First-principles data

| formula | symmetry | case | method | result | experiment |
|---|---|---|---|---|---|
| Y8Ge5S | I-4 | Al substituting for Ge (site 2 of 2), 1 in 10 | r²SCAN | lattice constant a 8.761 Å; lattice constant c 8.891 Å; mean distance from the doped site to its 8 nearest neighbours 3.083 Å; change in volume per atom 0.945 % | - |
| MgTiIrAl | F4̄3m, cubic | Tl_Al center, Tl doping level: 6.25% | HSE06 | lattice constant a 6.214 Å; mean distance from the doped site to its 8 nearest neighbours 2.787 Å; change in volume per atom 0.839 % | - |
| ZrZn | Pm3̄m, cubic | - | r²SCAN | lattice constant a 3.323 Å; density 7.087 g/cm³; mean distance to the nearest neighbour 2.878 Å | a = 3.336 Å (CsCl type) |
| ZrCuSn | P63mc | - | r²SCAN | lattice constant a 4.454 Å; lattice constant c 6.557 Å; density 8.062 g/cm³; mean distance to the nearest neighbour 2.691 Å | - |
| RbY₂TlSe₄ | P6̄m2, hexagonal | - | HSE06 | lattice constant a 4.187 Å; lattice constant c 15.74 Å; density 5.443 g/cm³; mean distance to the nearest neighbour 3.007 Å; shortest distance from Se to its first shell of neighbours 2.880 Å; longest distance from Se to its first shell of neighbours 2.881 Å | - |
| AgZn₂GaO₄ | I4̄2m, tetragonal | under 16 GPa | HSE06 | lattice constant a 4.970 Å; lattice constant c 7.295 Å; density 6.862 g/cm³; mean distance to the nearest neighbour 1.900 Å; shortest distance from O to its first shell of neighbours 1.807 Å; longest distance from O to its first shell of neighbours 1.948 Å | - |
| rock-salt TmAs | Fm-3m | - | optB86b-vdW | lattice constant a 5.695 Å | a = 5.711 Å (NaCl type) |
| LaSc2O4 | Cmcm | - | r²SCAN | lattice constant a 3.218 Å; lattice constant b 10.46 Å; lattice constant c 10.58 Å; density 5.457 g/cm³; mean distance to the nearest neighbour 2.167 Å | - |
| RbAg₂AuS₂ | C2/m, monoclinic | - | r²SCAN | lattice constant a 10.40 Å; lattice constant b 5.784 Å; lattice constant c 5.681 Å; density 5.470 g/cm³; mean distance to the nearest neighbour 2.563 Å; β of the conventional cell 91.76 ° | - |
| Sc₂Fe₃Ir | R3̄m, rhombohedral | - | r²SCAN | lattice constant a 4.998 Å; lattice constant c 12.70 Å | - |
| Pb₃SnSTe₃ | R3m, rhombohedral | [0001] axis strained uniaxially by -1% | HSE06 | lattice constant a 4.490 Å; lattice constant c 43.61 Å; density 7.556 g/cm³; mean distance to the nearest neighbour 3.126 Å; shortest distance from Te to its first shell of neighbours 3.153 Å; longest distance from Te to its first shell of neighbours 3.261 Å | - |
| rhombohedral NdAlO₃ | - | - | r2SCAN+D4 | lattice constant a 5.323 Å; lattice constant c 12.885 Å | a = 5.322, c = 12.929 Å (neutron powder diffraction) |
| GaAl₃As₃Sb | Cm, monoclinic | -1% (100) biaxial strain | HSE06 | lattice constant a 13.66 Å; lattice constant b 4.060 Å; lattice constant c 7.034 Å; density 4.296 g/cm³; mean distance to the nearest neighbour 2.471 Å; shortest distance from Al to its first shell of neighbours 2.452 Å | - |
| Mo₂GaC MAX phase | - | Zn_Ga center, 1 of 8 replaced | r²SCAN | lattice constant a 3.045 Å; lattice constant c 13.15 Å; mean distance from the doped site to its 12 nearest neighbours 2.909 Å; change in volume per atom -0.266 % | - |
| SbNTe | P21/c | - | rVV10 | lattice constant a 8.753 Å; lattice constant b 4.795 Å; lattice constant c 9.951 Å; density 4.232 g/cm³; mean distance to the nearest neighbour 2.239 Å; β of the conventional cell 98.19 ° | - |
| Ca₂CdAs₂ | Cmc2₁, orthorhombic | - | r²SCAN | lattice constant a 4.308 Å; lattice constant b 16.42 Å; lattice constant c 7.205 Å; density 4.463 g/cm³; mean distance to the nearest neighbour 2.791 Å; mean distance from Cd to its 4 nearest neighbours 2.718 Å | a = 4.316, b = 16.506, c = 7.142 Å (single crystal, single-crystal X-ray diffraction, on the paper's own axes) |
| K₂Se₅ | C2/m, monoclinic | under 2 GPa | HSE06 | lattice constant a 10.38 Å; lattice constant b 8.110 Å; lattice constant c 5.020 Å; density 4.141 g/cm³; mean distance to the nearest neighbour 2.658 Å; shortest distance from Se to its first shell of neighbours 2.353 Å | - |
| TaNbN2 | P3m1 | - | r²SCAN | lattice constant a 3.156 Å; lattice constant c 12.11 Å; density 9.596 g/cm³; mean distance to the nearest neighbour 1.972 Å | - |
| wurtz-stannite MgCu₂SiS₄ | - | - | r²SCAN | lattice constant a 7.531 Å; lattice constant b 6.403 Å; lattice constant c 6.165 Å | a = 7.563, b = 6.448, c = 6.179 Å (single crystal, single-crystal X-ray diffraction, on the paper's own axes) |
| Zr3Te2 | I4/mmm | -3% biaxial strain in the (001) plane | r2SCAN+D3(BJ) | lattice constant a 3.635 Å; lattice constant c 18.46 Å; density 7.201 g/cm³; mean distance to the nearest neighbour 2.927 Å; shortest distance from Te to its first shell of neighbours 2.882 Å; longest distance from Te to its first shell of neighbours 3.106 Å | - |
| EuIn2As2 | P63/mmc | - | B3LYP | lattice constant a 4.320 Å; lattice constant c 18.308 Å | a = 4.205, c = 17.887 Å (hexagonal) |
| Ni₅Cu | P6̄m2, hexagonal | -1.5% (0001) biaxial strain | GGA-PBEsol | lattice constant a 2.417 Å; lattice constant c 12.26 Å; density 9.557 g/cm³; mean distance to the nearest neighbour 2.417 Å; shortest distance from Cu to its first shell of neighbours 2.417 Å; longest distance from Cu to its first shell of neighbours 2.509 Å | - |
| CrV₂WN₄ | P6̄m2, hexagonal | [0001] axis strained uniaxially by -3% | r²SCAN | lattice constant a 2.794 Å; lattice constant c 10.35 Å; density 9.345 g/cm³; mean distance to the nearest neighbour 2.057 Å; shortest distance from V to its first shell of neighbours 2.032 Å; longest distance from V to its first shell of neighbours 2.086 Å | - |
| Tl₂Ga₂S₃Te | P3m1, trigonal | under 2 GPa | r2SCAN+D3(BJ) | lattice constant a 3.849 Å; lattice constant c 15.80 Å; density 6.325 g/cm³; mean distance to the nearest neighbour 2.530 Å; shortest distance from Ga to its first shell of neighbours 2.408 Å; longest distance from Ga to its first shell of neighbours 2.597 Å | - |
| Zr₆CoIn₂ | P6̄2m, hexagonal | - | r²SCAN | lattice constant a 8.096 Å; lattice constant c 3.411 Å; density 7.168 g/cm³; mean distance to the nearest neighbour 2.829 Å | - |
| In₂Se | P3̄m1, trigonal | Pb_In center, 1 of 18 replaced | r²SCAN | lattice constant a 4.178 Å; lattice constant c 5.534 Å; mean distance from the doped site to its 6 nearest neighbours 3.163 Å; change in volume per atom 0.732 % | - |
| C₆H₆IP | P2₁/m, monoclinic | [010] axis strained uniaxially by -1.6% | HSE06+D3 | lattice constant a 7.222 Å; lattice constant b 6.918 Å; lattice constant c 7.778 Å; density 2.022 g/cm³; mean distance to the nearest neighbour 1.247 Å; shortest distance from P to its first shell of neighbours 1.717 Å | - |
| SrB₂F₈ | C2/m, monoclinic | - | r²SCAN | lattice constant a 11.89 Å; lattice constant b 4.893 Å; lattice constant c 4.645 Å | - |
| Sc₃Se₂S | Immm, orthorhombic | - | r²SCAN | lattice constant a 3.804 Å; lattice constant b 5.345 Å; lattice constant c 11.51 Å; density 4.608 g/cm³; mean distance to the nearest neighbour 2.611 Å; shortest distance between two atoms 2.538 Å | - |
| SmAlO₃ | Pnma, orthorhombic | - | MS2 | lattice constant a 5.275 Å; lattice constant b 7.455 Å; lattice constant c 5.265 Å | a = 5.29, b = 7.474, c = 5.291 Å (diffraction, on the paper's own axes) |
| rhombohedral Bi₂Te₃ | R3̄m, rhombohedral | - | revTPSS | lattice constant a 4.383 Å; lattice constant c 31.498 Å | a = 4.37, c = 30.42 Å (C33) |
| Zn2P2S6 | C2/m | - | r2SCANh | lattice constant a 5.968 Å; lattice constant b 10.339 Å; lattice constant c 7.008 Å; cell angle β 106.37 degrees | a = 5.98, b = 10.347, c = 6.806 Å (295 K, powder XRD, on the paper's own axes) |